PbCO2Cl (C2/m), (110) slab, 12.4 Å film by HSE12s → surface ionization energy 7.66 eV
CuIn2AsTe2 (I-4m2), (116) slab, Te termination above CuIn2As, from the bulk band edges by HSE06 → surface ionization energy 5.11 eV
ordered GeSe0.5S0.5 (P2_1/m), (001) slab, Ge termination above S, from the bulk band edges by r2SCAN+rVV10 → surface ionization energy 4.90 eV [observed: GeSe0.5S0.5 (alloy, Pnma): surface ionisation energy 5.6 eV (XPS)]
Li2PdBr6 (P-31m), sheet, 3 layers by LDA → surface ionization energy 7.05 eV
Ba3SiS5 (Pnma), (100) slab, Ba termination above S and 2 S, from the bulk band edges by HSE06 → surface ionization energy 4.78 eV
PrMoO4Br (P-1), (100) slab, O termination above O and Br, from the bulk band edges by r2SCAN (remark: 4f levels left out) → surface ionization energy 7.49 eV
Al4Sb3As (P-43m), (110) surface, ending in Al over 2 Sb, from the bulk band edges by r2SCAN+rVV10 → surface ionization energy 5.19 eV
Ta2SnO6 (C2/m), (110) slab, 10.6 Å film by HISS+SOC → surface ionization energy 8.26 eV
10H-zinc sulfide, (21-30) slab, Zn3S3 termination above Zn4S4, from the bulk band edges by r2SCAN → surface ionization energy 6.42 eV [observed: ZnS (phase not stated): surface ionisation energy 7.5 eV]
BaSrMgAsP (Cmc2_1), (100) slab, BaSrMgAsP termination above BaSrMgAsP, from the bulk band edges by HSE06 → surface ionization energy 3.85 eV
orthorhombic barium disilicide (Pnma), (100) slab, Ba termination above Si, Ba and 3 Si, from the bulk band edges by HSE06 → surface ionization energy 3.58 eV
Mg2WO5 (Cmcm), (110) slab by r2SCAN → surface ionization energy 6.66 eV
In2GaAlP4 (I-42m), (102) slab by r2SCAN → surface ionization energy 5.62 eV
CsScS2 (R3m), (11-20) slab, 13.4 Å film by MGGAC → surface ionization energy 4.07 eV
Cu2HgGeTeS3 (Cm), (110) slab, a half-occupied layer of Hg termination above Te, from the bulk band edges by HSE06 → surface ionization energy 4.84 eV
Li6Ni2CuN3 (R-3), (11-20) slab by r2SCAN → surface ionization energy 2.48 eV
cupromolybdite (Cu3Mo2O9), (001) slab, O termination above O and Mo, from the bulk band edges by r2SCAN → surface ionization energy 8.14 eV
CsI4 (P2_1/c), (102) slab, I termination above CsI, from the bulk band edges by HSE06 → surface ionization energy 6.25 eV
K2NiO2 (I4/mmm), (110) slab, 8.3 Å film by HSE06 → surface ionization energy 5.15 eV
monoclinic zirconia (P2_1/c), (-111) slab by r2SCAN → surface ionization energy 6.83 eV
CsZnAs (C2/m), (010) slab, 4.2 Å film by PBEsol → surface ionization energy 3.37 eV
sodium yttrium borohydride (NaY(BH4)4) (C222_1), (110) slab, Na termination above 3 H, from the bulk band edges by HSE06 → surface ionization energy 8.67 eV
sodium hydroxide (NaOH) (P2_1/m), (001) slab, H termination above O, from the bulk band edges by HSE06 → surface ionization energy 5.00 eV
LiSrP (P6_3/mmc), (10-10) slab, Li (out of LiP) termination above P (out of LiP) and 2 Sr, from the bulk band edges by HSE06 → surface ionization energy 3.31 eV
CaAlTiN3 (Cc), (010) slab by r2SCAN → surface ionization energy 4.23 eV
C11H16NO5P (P21), (001) surface, ending in H over H and 2 C, from the bulk band edges by HSE06 → surface ionization energy 6.42 eV
Te2Se, sheet, two layers, turned 180°, Te over Se by mTASK (remark: doubtful) → ionization potential 5.63 eV
CoSF (P2/m), (001) surface, ending in F over Co, from the bulk band edges by r2SCAN → surface ionization energy 6.29 eV
gadolinium titanate (Gd2Ti2O7) (Cmc2_1), (100) slab, Gd2Ti2O7 termination above Gd2Ti2O7, from the bulk band edges by HSE06 → surface ionization energy 6.34 eV
AgCd2AlO4 (I-42m), (110) slab, O termination above 2 Cd, from the bulk band edges by HSE06 → surface ionization energy 6.33 eV
In5N2PAs2 (R3m), (11-20) surface, 5.9 Å film by PBEsol → surface ionization energy 5.05 eV
scandium(III) sulfide (Sc2S3) (Fddd), (100) slab by r2SCAN+rVV10 → surface ionization energy 5.84 eV